- RuIr4Ni5 (P3m1, no. 156): PET-OMat-S (machine-learned potential) formation energy from the elements 0.10 eV atom⁻¹
- CrTiTaO6 (P42nm, no. 102): r²SCAN formation energy from the elements -3.00 eV atom⁻¹
- Ba2Ca4P2SbAs (I4mm, no. 107): SevenNet-l3i5 (machine-learned potential) formation energy from the elements -1.04 eV atom⁻¹
- Mg3LuSc2N3O3 (C2/m, no. 12): SevenNet-0 (machine-learned potential) formation energy from the elements -2.19 eV atom⁻¹
- ScRhAgAu (Pmmm, no. 47): r²SCAN formation energy from the elements -0.59 eV atom⁻¹
- La2MgO4 (C2/m, no. 12): r²SCAN formation energy from the elements -3.28 eV atom⁻¹
- Mn4Fe3S7 (Pmmn): GGA-PBEsol formation energy from the elements -0.54 eV atom⁻¹
- NiRh4Pt7 (P-3m1): r²SCAN formation energy from the elements -0.02 eV atom⁻¹
- ZrTi2Pt2NiGe3 (P1, no. 1), P1-ordered, unlike-pair fraction 50%: r²SCAN+rVV10 (remark: doubtful: it includes the strain energy of another functional's geometry) formation energy from the elements -0.91 eV atom⁻¹
- Ca2SnGeAs4 (I-4): HSE formation energy from the elements -0.57 eV atom⁻¹
- Ba4PbSeI2 (P2/m): LAK formation energy from the elements -1.64 eV atom⁻¹
- ScTa2N3 (R-3m, no. 166): r²SCAN formation energy from the elements -1.66 eV atom⁻¹
- CuRu2O6 (P42/mnm, no. 136): r²SCAN+U formation energy from the elements -1.06 eV atom⁻¹
- Y3Sc (P63/mmc, no. 194): r²SCAN formation energy from the elements 0.02 eV atom⁻¹
- Gd2ZrO5 (Cmcm, no. 63): SevenNet-l3i5 (machine-learned potential) formation energy from the elements -3.43 eV atom⁻¹
- cubic spinel CdCr2O4: PBE+D3 formation energy from the elements -1.74 eV atom⁻¹
- cubic KTaO3: r²SCANh formation energy from the elements -2.93 eV atom⁻¹; vs experiment: formation enthalpy = -1408 kJ/mol (perovskite, powder, calorimetry)
- SrAg2Zn2 (I4/mmm): WC formation energy from the elements -0.19 eV atom⁻¹
- NiCu5 (C2/m): r²SCAN formation energy from the elements 0.02 eV atom⁻¹
- CoPtGa2Te6 (P21/m, no. 11): r²SCAN formation energy from the elements -0.35 eV atom⁻¹
- Cu2HgO (I41/amd): r²SCAN formation energy from the elements -0.34 eV atom⁻¹
- Ca2Pt3AgSi4 (P-4m2, no. 115): r²SCAN formation energy from the elements -0.83 eV atom⁻¹
- AgZn2Ga (P4/mmm, no. 123): r²SCAN+D4+SOC formation energy from the elements 0.03 eV atom⁻¹
- TaPd2Zn (P4/mmm): LDA (remark: doubtful: it includes the strain energy of another functional's geometry) formation energy from the elements -0.46 eV atom⁻¹